First-principles data

compound; symmetry; system; theory; remark; result; lab value
Co21In2B6; Fm-3m, cubic; (110) face; DFT-r2SCAN; -; E_surf 2.32 J/m2; -
Nb5Rh6Au; Immm, orthorhombic; -; DFT-r2SCAN; -; "CIELAB lightness L* 83; color coordinate a* 0.00; b* coordinate in CIELAB colour space 1; colour coordinate C* (CIELAB) 1"; -
NaCoF6; R-3, rhombohedral; keeping the NaIrF6 lattice; DFT-r2SCAN; -; computed band gap 0.00 eV; -
Al3BAs3Sb; Amm2, orthorhombic; -; DFT-PBEsol; -; volume 21.8 Å^3/atom; -
BaZn2Sn2; P4/nmm, tetragonal; (112) face, terminated by ZnSn over Ba2Zn2Sn2; DFT-r2SCAN; -; "outward displacement of the outermost Zn atoms relative to the slab centre -0.42 angstrom; outward displacement of the outermost Sn atoms relative to the slab centre 0.19 angstrom"; -
AuCu3-type ScIn3; Pm-3m; -; DFT-r2SCAN; -; "ε1 at 633 nm -17; imaginary relative permittivity (2nk) at 633 nm 29"; -
ZnSnBi2; I-42d, tetragonal; +0.75% [001] uniaxial strain; r2SCAN+SOC; -; volume 35.1 Å^3/atom; -
Li2Mg2Si4O11; P-1, triclinic; -; DFT-r2SCAN; -; "mean on-site interatomic force constant (IFC) for Li 51 N/m; mean on-site interatomic force constant (IFC) for Mg 152 N/m; mean on-site interatomic force constant (IFC) for Si 780 N/m; mean on-site interatomic force constant (IFC) for O 348 N/m"; -
Hf3SiC2; P6_3/mmc, hexagonal; (0001) face, slab: large; DFT-r2SCAN; -; CO adsorption energy (r2SCAN) -3.291 eV; -
Cd2SnSe3S; Cm, monoclinic; -; PET-MAD-S 1.6 (machine-learned potential); -; frequency of the lowest Γ-point optical mode (negative values denote imaginary frequencies) 55.55 1/cm; -
Sr2GeTe4; Ama2, orthorhombic; -; r2SCAN+rVV10; -; "E_above_hull 34 meV/atom; E_coh 3.72 eV atom⁻¹; crystal density 5.09 g/cm3; ΔEf with SOC -1.146 eV atom⁻¹"; -
HfTiO4; P2/c; interstitial H, in the growth that favours it most; r2SCAN with HSE06 band edges; -; formation energy (EF = Eg/2) 0.46 eV; -
cubic Laves phase GdRh2; -; -; PBE+D3; -; formation energy per atom -0.73 eV atom⁻¹; formation enthalpy -196 kJ/mol (by direct synthesis calorimetry)
AgInP2Se6; P-31c; Br on Se's site, in the growth that favours it most; r2SCAN+rVV10 with HSE06 band edges; -; formation energy (EF = Eg/2) 1.17 eV; -
lead hafnate; Ima2, orthorhombic; -; DFT-HSE06; -; formation energy per atom -2.61 eV atom⁻¹; -
a-In0.55Zn0.24Zr0.21O1.485; -; -; r2SCAN+rVV10; a learned potential made the glass; "isochoric specific heat capacity from harmonic phonons at 100 K 0.184 J/(g K); isochoric specific heat capacity from harmonic phonons at 150 K 0.266 J/(g K); isochoric specific heat capacity from harmonic phonons at 200 K 0.328 J/(g K); isochoric specific heat capacity from harmonic phonons at 250 K 0.372 J/(g K); isochoric specific heat capacity from harmonic phonons at 300 K 0.404 J/(g K); isochoric specific heat capacity from harmonic phonons at 400 K 0.443 J/(g K)"; -
Rb3NbPo4; I-43m, cubic; -; r2SCAN+rVV10 shifted to the HSE06 gap; -; "absorption coefficient at 589 nm from direct transitions 14 per μm; theoretical maximum power conversion efficiency of a 0.5 μm thick solar cell from direct absorption 32.2 %"; -
Sb(SeO3)F; P21/m; -; DFT-HSE06; -; "ε∞ 3.50; index of refraction 1.87; n_max − n_min 0.323; sub-gap reflectivity R 0.092; electronic polarisability 10.6 Å³ per formula unit"; -
Er2MgGe2; P4/mbm; holes; DFT-HSE06; -; "maximum power factor divided by relaxation time at 300 K 0.0074 ×10¹⁰ W/(m K² s); maximum power factor divided by relaxation time at 600 K 0.059 ×10¹⁰ W/(m K² s); maximum power factor divided by relaxation time at 900 K 0.21 ×10¹⁰ W/(m K² s)"; -
Pd4InSn2Sb; I4/mmm, tetragonal; -; PET-OMat-S (machine-learned potential); -; volume 21.1 Å^3/atom; -
Mg3TeSe2; Cc; -; r2SCAN+rVV10; -; "per-axis rms displacement of Mg atoms from equilibrium at 298 K 0.130 angstrom; per-axis rms displacement of Te atoms from equilibrium at 298 K 0.124 angstrom; per-axis rms displacement of Se atoms from equilibrium at 298 K 0.119 angstrom"; -
SrHf2Ta4N10; Amm2, orthorhombic; -; DFT-r2SCAN; -; computed band gap 0.92 eV; -
Sc5Al2As; I4/mcm; -; DFT-r2SCAN; -; "reflectivity (450 nm) 45 %; reflectivity (550 nm) 47 %; reflectivity (633 nm) 53 %; reflectivity (650 nm) 54 %"; -
RbCr3Se3; P6_3/m, hexagonal; -; DFT-HSE06; -; computed direct gap Eg^dir 1.66 eV; -